{"compound": "Na2KSb", "space_group": "Fm-3m", "system": "at a pressure of 1.5 GPa", "method": "PBEsol", "lowest ω_opt(Γ) (< 0 if imaginary) [1/cm]": 105.4, "mean κ_lat (T = 300 K) [W m-1 K-1]": 2.002, "isotopically pure lattice thermal conductivity κ_pure at 300 K, averaged over x, y and z [W m-1 K-1]": 2.006}
{"compound": "scheelite-type ZnCaF4", "method": "HSE06", "calculated band gap Eg [eV]": 7.84}
{"compound": "β-GaTe", "method": "r²SCAN, of the electrons alone, at long wavelengths", "birefringence δ": 0.413, "refractive index n": 2.900}
{"compound": "Hf3SrRa2O9", "space_group": "Fmmm", "system": "start: r²SCAN", "method": "GW (G0W0 from r²SCAN)", "calculated band gap Eg [eV]": 5.83}
{"compound": "TiLi4GeO6", "space_group": "C2/m", "method": "r2SCAN", "largest principal value of the r2SCAN BTE lattice thermal conductivity tensor at 300 K [W m-1 K-1]": 4.92, "phonon mean free path at 50% cumulative lattice thermal conductivity at 300 K (BTE, r2SCAN) [nm]": 13.1, "average lattice thermal conductivity κL at 300 K without isotope scattering (Boltzmann transport equation, r2SCAN) [W m-1 K-1]": 4.14, "four-phonon contribution to the total scattering rate of heat-carrying phonons at 300 K (BTE, r2SCAN) [%]": 21}
{"compound": "ZnSr2As2", "space_group": "Pmmn", "method": "r²SCAN+rVV10", "ε(0)": 18.3}
{"compound": "SnRuSe", "space_group": "Pmn21", "system": "element: Sn", "method": "PBEsol, harmonic", "PBEsol rms displacement of Sn along one axis at 298 K [Å]": 0.072}
{"compound": "GaLuO3", "space_group": "C2/m", "method": "PBEsol", "incompressibility [GPa]": 140}
{"compound": "scheelite VHoO4", "method": "HSE06", "remark": "4f levels left out", "calculated smallest direct band-gap energy Eg,dir [eV]": 4.31, "experiment": "VHoO4 (I41/amd): band gap 3.79 eV (optical absorption)"}
{"compound": "beta-Li3Sb", "system": "+0.8% [110] uniaxial strain", "method": "PBEsol+D3", "calculated band gap Eg [eV]": 0.65, "experiment": "unstrained Li3Sb (β, Fm-3m): band gap 1.25 eV"}
{"compound": "V2TaCN2", "space_group": "P3m1", "method": "PBEsol", "calculated band gap Eg [eV]": 0.00}
{"compound": "Pb2Fr2O3", "space_group": "I213", "method": "r²SCAN+rVV10", "pressure coefficient of the mean refractive index [10⁻³ per GPa]": 33.63, "highest photoelastic stress coefficient [per TPa]": 58.3, "maximum M2 (longitudinal acoustic mode) [10⁻¹⁵ s³/kg]": 74.81, "max. Brillouin FOM (n⁷p²/ρv) [10⁻⁹ m² s/kg]": 343.6}
{"compound": "CuGaSe2, doped with 10^20.7 cm⁻³ Zn, grown at 950 °C with anion share 1 and copper share 1", "method": "VASP (PBEsol with hybrid band edges)", "decimal logarithm of the hole number density per cubic centimetre": 18.51, "acceptor transition level relative to the VBM [eV]": 0.0408, "log10 of the compensating charge concentration in cm⁻³": 20.64, "dopant supersaturation [eV]": -0.318}
{"compound": "NbThN2", "space_group": "R-3m", "method": "r2SCAN", "calculated density [g cm⁻³]": 10.93, "E_compound − E_competing phases [meV atom⁻¹]": 213, "cohesive energy per atom [eV atom⁻¹]": 6.87, "D(EF) [per eV per atom]": 0.35}
{"compound": "MnFe2CoB4", "space_group": "Imm2", "method": "r2SCAN", "maximum on-site magnetic moment [Bohr magnetons]": 2.41, "saturation magnetic polarisation Js [T]": 0.00, "absolute value of the spin polarization at EF [%]": 0.0, "energy of the lowest non-ferromagnetic order relative to the ferromagnetic state [meV per magnetic atom]": -6.5}
{"compound": "SnSi7", "space_group": "Pm", "system": "under biaxial strain of -0.5% in the (001) plane", "method": "PBE", "calculated band gap Eg [eV]": 0.17}
{"compound": "CdCl2", "space_group": "P4/nmm", "method": "HSE06+D3", "calculated band gap Eg [eV]": 3.16, "experiment": "CdCl2 (R-3m): band gap 6.4 eV (single crystal, near-normal-incidence reflectance)"}
{"compound": "RbLaS2", "space_group": "R-3m", "method": "r²SCAN+rVV10", "E_f [eV atom⁻¹]": -2.19}
{"compound": "SnCs2O3", "space_group": "Cmcm", "method": "r2SCAN", "calculated density [g cm⁻³]": 5.60, "E_compound − E_competing phases [meV atom⁻¹]": -51, "cohesive energy per atom [eV atom⁻¹]": 3.94}
{"compound": "LiCaF3", "space_group": "Cmcm", "method": "HSE06", "calculated band gap Eg [eV]": 9.70}
{"compound": "Sr3Co2O5(OH)2", "space_group": "P-1", "method": "r²SCAN+rVV10", "calculated smallest direct band-gap energy Eg,dir [eV]": 0.90}
{"compound": "ReSSe", "space_group": "P-6m2", "method": "PBE+D3(BJ)", "lowest ω_opt(Γ) (< 0 if imaginary) [1/cm]": 29.65}
{"compound": "Rh3Sr2Li", "space_group": "R-3m", "method": "PBEsol", "calculated density [g cm⁻³]": 7.21, "D(EF) [per eV per atom]": 0.90}
{"compound": "antifluorite Li2S", "system": "under biaxial strain of +1.5% in the (110) plane", "method": "PBEsol", "incompressibility [GPa]": 39, "experiment": "unstrained Li2S (Fm-3m): bulk modulus 41 GPa"}